Calculated properties

r2SCAN+rVV10 predicts that CsKSnSeS2 [C2/m] has an electron band mass of 0.65 m_0. r2SCAN meta-GGA gives tetragonal VCu₂Au₃ [P4/mmm] a calculated band-gap energy of 0.0 eV. r2SCAN meta-GGA predicts that orthorhombic CuBSe₂ [Pna2₁] has a static dielectric constant κ of 10. r2SCAN+rVV10 predicts that trigonal Nb₃SBr₃Cl₄ [P3m1] has an electron density-of-states effective mass of 5.6 m_0, an effective conduction band density of states (300 K) of 3.3e+20 cm⁻³, a ΔE to next CB of 0.66 eV, an effective mass of a hole (m*h) of 6.9 m_0, a mdh* of 9.9 m_0 and an effective DOS Nv (T = 300 K) of 7.8e+20 cm⁻³. HSE06 hybrid DFT gives orthorhombic KZrSnF₇ [Pmna] an optical permittivity ε_opt of 2.53, a refractive index n of 1.59, a birefringence of 0.016, a normal-incidence reflectance below the band gap of 0.052 and a high-frequency polarizability α∞ of 12.5 Å³ per formula unit. r2SCAN+rVV10 gives hexagonal GaN(112̄0) on a MgAl₂O₄(111) substrate an interface separation energy of 2.09 J/m², a minimum atom–atom distance between film and substrate of 1.79 angstrom and an interface dipole barrier of 2.16 eV. DFT (PBEsol) gives tetragonal Hg₃SeTe₂ [I4̄m2] (under uniaxial strain of -1.5% in the [100] direction) (remark: without LO-TO splitting) an ω_max(Γ) of 150 cm-1. r2SCAN+rVV10 predicts that tetragonal Tl₃ZnCl₅ [I4/mcm] has a closest Zn–Cl contact distance of 2.26 angstrom and a closest Tl–Cl contact distance of 3.12 angstrom. r2SCAN meta-GGA predicts that PaSc3Tc3 [R3m] has a closest Pa–Tc contact distance of 2.45 angstrom and a closest Sc–Tc contact distance of 2.75 angstrom. r2SCAN meta-GGA gives cubic ZrTiFe₂ [Fm3̄m] a Re εr at 633 nm wavelength of 3.3 and an imaginary part of the dielectric constant at a wavelength of 633 nm of 19. r2SCAN with HSE06 band edges predicts that the sulfur self-interstitial in tetragonal NdSF [P4/nmm] (Δμ at the growth limit of lowest defect ΔHf) has a ΔEf(q = +2) with the Fermi energy at the VBM of 1.80 eV, a ΔEf(q = +1) with the Fermi energy at the VBM of 2.45 eV and a ΔEf(q = 0) with the Fermi energy at the VBM of 3.15 eV. r2SCAN shifted to the HSE06 gap gives AgCr2PaO8 [I-4m2] a static refractive index n(0) of 2.40, an optical permittivity ε_opt of 5.76, a refractive index at 589 nm of 2.62, a zero-frequency electronic birefringence Δn(0) of 0.013, a birefringence value (Δn) at λ = 589 nm of 0.059 and a direct absorption edge (α = 1 μm⁻¹) of 2.40 eV. r2SCAN meta-GGA gives orthorhombic Zn₂BeO₃ [Imm2] a root-mean-square displacement of oxygen atoms along a at 298 K of 0.077 angstrom, an RMS atomic displacement (O, b axis, 298 K) of 0.072 angstrom and a u_rms,∥c(O, 298 K) of 0.074 angstrom. r2SCAN meta-GGA gives monoclinic Sn₃Bi₂Se₃Te₃ [C2/m] (+3% biaxial strain parallel to (010), zero out-of-plane strain) a nearest-neighbor distance averaged over all atoms of 2.999 angstrom, a min. Sn–1NN distance of 2.883 angstrom and a distance from Sn to its farthest first-shell neighbor of 3.296 angstrom. MVS predicts that tetragonal Ni₂CuSi [I4/mmm] has a density of states N(E) averaged over approximately EF ± 0.2 eV of 0.521 states/eV per atom and an average vF of 5.244 10⁵ m/s. r2SCAN meta-GGA gives monoclinic NaSn₂ [C2/m] a B/G of 1.69, a speed of longitudinal sound waves of 3.29 km/s, a vt of 1.89 km/s, an average sound speed v_avg of 2.10 km/s, a Debye characteristic temperature of 203 K and a lower limit of lattice thermal conductivity of 0.41 W/m-K. HSE06+D3 gives orthorhombic C₁₃H₆F₃I₂N [P2₁2₁2₁] a unit-cell parameter a of 4.418 angstrom, a b of 13.87 angstrom, a lattice parameter c of 23.10 angstrom, a calculated density of 2.285 g cm⁻³, a nearest-neighbor distance averaged over all atoms of 1.284 angstrom and a min. I–1NN distance of 2.069 angstrom. Experiment gives it a = 4.229, b = 14.112, c = 23.312 Å (120 K, diffraction, on the paper's own axes). revPBE predicts that OsO4 [C2/c] (remark: it relaxed far from the starting structure) has a unit-cell parameter a of 9.785 angstrom, a b of 6.559 angstrom, a lattice parameter c of 14.432 angstrom and an interaxial angle β of 128.85 deg. r2SCAN meta-GGA predicts that Na3AuO2 [P42/mnm] has a B0 of 44 GPa. r2SCAN meta-GGA predicts that monoclinic Be₂Si₂As₃P [C2] has a coefficient of thermal expansion (CTE) in the a direction at 300 K of 5.1 ppm/K, a b-axis CTE at 300 K of 5.2 ppm/K and a c-axis CTE at 300 K of 5.0 ppm/K. DFT (PBEsol) predicts that cubic Ca₃GeO₅ [P4̄3m] has an electron band mass of 0.42 m_0. r2SCAN meta-GGA gives orthorhombic YPd₂ [Cmcm] a resistivity–mean free path product along the worst axis of 20.1 ×10⁻¹⁶ Ω m². r2SCAN meta-GGA gives tetragonal MgZrIrPt [I4̄m2] a CIE L* of 76, an a* (CIELAB colour) of 4, a b* (CIELAB color) of 5 and a chroma in the CIE L*a*b* colour space of 7. r2SCAN+U predicts that Rb3FeO3 [C2/m] has a cv at 298 K of 0.428 J/g·K.